DFT results

At the HSE06 level, the (001) surface of Cs2TeO4 in Pnma (ending in O over CsTeO, from the bulk band edges) shows a surface ionization potential (IP) of 8.09 eV.
According to rMS-RPBEl, GaGeBi2 in Fm-3m (remark: doubtful) has a density of states within about 0.2 eV of the Fermi energy of 0.597 states/eV per atom and an avg. Fermi velocity v_F of 9.970 10⁵ m/s.
According to r2SCAN, VCo2Pt in R-3m (remark: doubtful) has a density of states within about 0.4 eV of the Fermi energy of 0.673 states/eV per atom, a DOS spin polarization near E_F of -49.97 % and a maximum spin magnetic moment on a single atom of 1.754 μ_B.
At the HSE06 level, interstitial C next to interstitial C in C in Fd-3m shows a pair binding energy for p-type limit, E_F = E_v (energy released on pairing) of 5.13 eV, a pair binding energy for E_F = E_v + E_g/2 (energy released on pairing) of 7.01 eV, a pair binding energy for n-type limit, E_F = E_c (energy released on pairing) of 5.31 eV and a pair binding energy for neutral defects (energy released on pairing) of 7.01 eV.
According to r2SCAN, Cu2MgRh4S8 in R-3m has a maximum polar-mode LO frequency ω_LO of 391 cm^-1.
At the r2SCAN+U level, CoSnO3 in R3c shows an electric field gradient V_zz at O of 6.54 ×10²¹ V/m², a η of the EFG at O of 0.59, a magnitude of C_Q(O) of 4.05 MHz and a highest zero-field quadrupole resonance frequency of the O nuclei of 1.15 MHz.
According to r2SCAN, the (10-11) surface plane of GdAl3 in R-3m (terminated by a half layer of GdAl, with Gd beneath) has a vertical relaxation of surface gadolinium (negative towards the centre of the slab) of -0.07 Å and a vertical relaxation of surface aluminum (negative towards the centre of the slab) of -0.42 Å.
According to PBEsol, Lu3N2 in P-3m1 has a formation enthalpy of -1.53 eV/atom.
At the r2SCAN level, Fe3Ge in Pm-3n shows an on-site magnetic moment m_Fe of 2.77 μ_B and an on-site magnetic moment m_Ge of -0.09 μ_B. Experiment gives Fe3Ge (Pm-3m) an ordered moment of 2.2 μB (for Fe, by magnetisation measurements).
According to HSE03, MgNbFe2 in Fm-3m has a calculated VBM–CBM gap of 0.00 eV.
At the r2SCAN level, Ti3Ga2Sn in Cmmm shows a mean atomic volume of 16.7 Å^3/atom.
At the r2SCAN+rVV10 level, P6/mmm YSi2(10-10)/F-43m ZnS(110) (remark: this method failed a lab check: work of separation) shows a work of separation W_sep of 0.577 J/m².
According to PBE0, substitutional N on the O site complexed with substitutional N on the O site (N_O–N_O) in hexagonal La2O3 in P-3m1 (remark: the host may rearrange around N_O–N_O(+8); N_O–N_O(+8) may not be converged; N_O(+4) may not be converged; a level of N_O–N_O may be missing) has a pair binding energy for N_O⁺⁴ + N_O⁺⁴ -> (N_O-N_O)⁺⁸ (energy released on pairing) of -0.84 eV.
At the r2SCAN+rVV10 level, CeAuI5 in C2/c shows an E_hull of 108 meV per atom, a cohesive energy of the solid of 3.06 eV/atom, a mass per unit volume of 5.51 g cm⁻³ and a formation energy with SOC of -0.854 eV/atom.
At the r2SCAN level, Zr5Ga4 in P63/mcm shows a formation enthalpy of -0.62 eV/atom.
At the HSE06 + spin-orbit coupling level, In3AlF6 in Fmmm shows an intrinsic carrier density at 900 K of 3.4e+15 cm^-3.
At the r2SCAN+U level, CaCrTeO6 in Cc shows a calculated smallest direct gap of 1.20 eV.
At the r2SCAN level, Ca5MgCu2 in Immm shows a partial DOS of Ca 3d states at E_F per eV and Ca atom of 0.55 and a partial DOS of Cu 3d states at E_F per eV and Cu atom of 0.041.
At the r2SCAN level, NbMnCo in Imma shows an unscreened Drude plasma energy of 3.31 eV, a minimum principal-axis bare plasma energy ħω_p,min of 3.23 eV, a lowest volume plasmon energy E_p of 9.47 eV, a solar absorptance α_s (opaque) of 38 %, a visible light transmittance of a 10 nm film of 13 % and a hyperbolic window width of 0.00 eV.
According to r2SCAN, Na2Ni2NpS4 in C2/m has a m_h* (6° from a) of 1.8 mₑ, a b-axis hole effective mass of 2.2 mₑ and an effective mass of holes at 6° to the ab-plane normal of 11 mₑ.
At the r2SCAN+rVV10 level, Im-3m Ir3Ge7(110)/P3121 Te(10-10) (remark: this method failed a lab check: work of separation) shows a work of separation W_sep of 1.27 J/m².
At the r2SCAN level, PbVO2(PO4) in P21/c shows a C44 of 44.5 GPa, a C55 of 33.2 GPa, a C66 of 28.4 GPa, a C15 of -4.6 GPa, a C25 of -7.6 GPa and a C35 of -1.5 GPa.
At the PBEsol level, Mg3CdO4 in Cmmm (at p = 15 GPa) shows a lowest zone-centre optic mode frequency (negative when imaginary) of 163.9 cm^-1, a directionally averaged lattice thermal conductivity κ_L at 300 K of 17.00 W/(m K) and an isotropic average of the lattice thermal conductivity tensor at 300 K in the absence of isotopic disorder of 17.85 W/(m K).
At the r2SCAN level, La2MnIr4P3 in P-4m2 shows a partial DOS of La 5d states at E_F per eV and La atom of 0.62, a partial DOS of La 4f states at E_F per eV and La atom of 0.094, a partial DOS of Mn 3d states at E_F per eV and Mn atom of 0.63, a partial DOS of Ir 5d states at E_F per eV and Ir atom of 0.31 and a partial DOS of P 3p states at E_F per eV and P atom of 0.22.
According to r2SCAN, KIn4 in I4/mmm (remark: metallic, and in good metals electrons carry most of the heat) has an electronic thermal conductivity from the Wiedemann–Franz law at 300 K of 36 W/(m K), a bulk-to-shear modulus ratio of 2.22, a longitudinal wave velocity of 3.05 km s⁻¹, a v_t of 1.62 km s⁻¹, an average sound velocity of 1.81 km s⁻¹, a Debye temperature θ_D of 174 K and a κ_L,min of 0.36 W/(m K).
According to r2SCAN, RuCo3NiAg3 in P1 (P1 ordered phase, 40% dissimilar pairs) (remark: doubtful) has a mean atomic volume of 13.8 Å^3/atom.
At the r2SCAN level, monoclinic wolframite-type CuWO4 shows an absolute value of the spin moment μ_S at the Cu site (SOC included) of 0.68 μ_B.
At the r2SCAN level, Y3Pt4In2 in C2/m shows an Im ε_inter at ħω = 0.5 eV of 65, an Im ε_inter at ħω = 0.75 eV of 55, an Im ε_inter at ħω = 1 eV of 44, an Im ε_inter at ħω = 1.25 eV of 24, an Im ε_inter at ħω = 1.5 eV of 17 and an Im ε_inter at ħω = 2 eV of 11.
According to r2SCAN+rVV10, PtNi3S6 in R-3 (R-3 ordered phase, 12% dissimilar pairs) has a density of states within about 0.4 eV of the Fermi energy of 0.552 states/eV per atom and an energy relative to the ordered R3 structure of 10.12 meV per atom.
According to HSE06, substitutional C on the O site complexed with F in an interstitial position (C_O–F_i) in monoclinic ZrO2 (remark: C_O–F_i(+4) can rearrange into a lower defect; C_O–F_i can rearrange into a lower defect) has a defect magnetic moment μ in the q = +4 state of 1 μ_B.
According to r2SCAN+rVV10 shifted to the HSE06 gap, CsTmZnS3 in Cmcm (remark: 4f levels left out) has a lowest photon energy with direct absorption coefficient α_dir ≥ 1 μm⁻¹ of 3.78 eV, a calculated absorption edge offset above E_g of 0.11 eV, a lowest photon energy with direct absorption coefficient α_dir ≥ 10 μm⁻¹ of 4.49 eV, a 589 nm absorption coefficient due to k-conserving transitions of 0.00 per μm and a photovoltaic efficiency limit of a 0.5 μm film from direct optical transitions of 0.3 %.
At the r2SCAN+rVV10 level, BaCoGe in P4/nmm shows a mass per unit volume of 5.36 g cm⁻³.